Simulation summary

vacancy-ordered double perovskite cesium hexachlorostannate, ε_biax = -1% in the (001) plane by DFT (PBEsol) -> lowest zone-centre optic mode frequency (negative when imaginary) 45.98 1/cm
hexagonal KCoO2 (space group P6_3/mmc, #194) by r2SCAN meta-GGA -> density 4.92 g cm⁻³, cohesive energy 4.23 eV per atom; vs measured: KCoO2 (tetragonal, P4/nmm): density = 3.65 g/cm³ (powder, directly measured, not X-ray density)
MoW3S2Se6, sheet, -1% biaxial strain in its plane by GFN1-xTB (tight binding) -> computed band gap Eg 1.93 eV
Cu2O with Na impurities at 10^15 cm⁻³, grown at 1100 °C under conditions corresponding to 0.4 on a scale from anion-poor (0) to anion-rich (1) by VASP (PBEsol with hybrid band edges) -> acceptor energy level 0.145 eV
rhombohedral KInCl3 (space group R-3, #148) by r2SCAN+rVV10 -> total magnetic moment per atom 0.00 μ_B/atom
orthorhombic ZrMnBe (space group Imma, #74) by r2SCAN+rVV10 -> density 5.72 g cm⁻³, E_hull (compound itself excluded from the hull) 78 meV atom⁻¹, cohesive energy 4.56 eV per atom, electronic density of states at the Fermi level N(EF) 0.57 per eV per atom
L11 PtCu (space group R-3m), +3% biaxial strain in the (0001) plane, other dimensions held by r2SCAN meta-GGA -> c-axis resistivity–mean free path product 18.63 10⁻¹⁶ Ω m², elastic strain energy 34.90 meV atom⁻¹, average in-plane stress (tensile positive) 12.65 GPa
cubic K2NiF6 (potassium hexafluoronickelate(IV)) (space group Fm-3m, #225) by DFT (PBE) -> formation enthalpy -2.23 eV per atom; vs measured: formation enthalpy = -1963 kJ/mol (at 298 K, by solution calorimetry)
tetragonal SrPd2In2 (space group P4/nmm, #129), wavelength: 633, thickness: 10 by DFT (PBEsol) -> minimum ħω_p over polarizations 3.60 eV, reflectivity R(λ = 633 nm) 74 %, Q_LSP (−ε′/ε″) at 633 nm 1.35, lightness in CIE L*a*b* colour space 86, CIELAB a* -2, b* value 20
cubic LuYAu2 (space group Fm-3m, #225), wavelength: 633, thickness: 10 by PBEsol, from the optical spectrum -> plasma frequency of the conduction electrons 5.33 eV
AlN with Mg impurities at 10^15.5 cm⁻³, grown at 1300 °C under conditions corresponding to 1 on a scale from anion-poor (0) to anion-rich (1) by our DFT code (r2SCAN) -> Fermi level position at room temperature 0.299 eV, log10 of the solubility limit in cm⁻³ 19.10, dopant chemical potential relative to saturation -2.21 eV
monoclinic GaTaO4 (gallium tantalate) (space group P2/c, #13), temperature: 300 by Boltzmann equation in PET-MAD, on a structure that the potential relaxed and DFT didn't -> wave-like tunneling fraction of κL at room temperature from the Boltzmann transport equation with a machine learning potential 5 %, τ_4ph⁻¹/τ_tot⁻¹ for heat-carrying phonons at room temperature (machine-learned potential, Boltzmann equation) 4 %, MFP below which phonons contribute 50% of κ_lat at room temperature (ML potential, BTE) 33.2 nm, lattice thermal conductivity along the a axis at room temperature from the Boltzmann transport equation with a machine learning interatomic potential 10.31 W/(m K), κ_lat along the b axis at room temperature from the phonon Boltzmann equation with a machine-learned potential 7.22 W/(m K), κph ∥ c (300 K, BTE, ML potential) 11.58 W/(m K)